Calculated properties

Mg1 Se2 Zn1 in P-6m2, No. 187 by PBEsol → unit-cell parameter a 4.354 Å, cell parameter along the c axis 5.650 Å, density 4.433 g/cm3, nearest-neighbor distance averaged over all atoms 2.514 Å
wolframite nickel tungstate, (100) plane strained biaxially by -1.5% by HSE06 (remark: not the ground state) → unit-cell parameter a 4.686 Å, b-axis length 5.587 Å, cell parameter along the c axis 4.829 Å, density 8.054 g/cm3, nearest-neighbor distance averaged over all atoms 1.863 Å, minimum first-shell distance around W 1.787 Å; vs experimental value: NiWO4 (P2/c): a = 4.599, b = 5.661, c = 4.907 Å (powder, on the paper's own axes)
As3 Ga3 In2 Sb2 in R3m, No. 160, uniaxial strain ε = -0.75% along [0001] by r²SCAN → unit-cell parameter a 4.272 Å, cell parameter along the c axis 52.08 Å, density 5.489 g/cm3, nearest-neighbor distance averaged over all atoms 2.555 Å, minimum first-shell distance around Sb 2.631 Å, longest center-to-vertex distance in the Sb coordination polyhedron 2.792 Å
MnCo2Ga8 in Cmmm by PBEsol → unit-cell parameter a 7.994 Å, b-axis length 10.61 Å, cell parameter along the c axis 4.030 Å, density 7.100 g/cm3, nearest-neighbor distance averaged over all atoms 2.388 Å, shortest interatomic distance 2.357 Å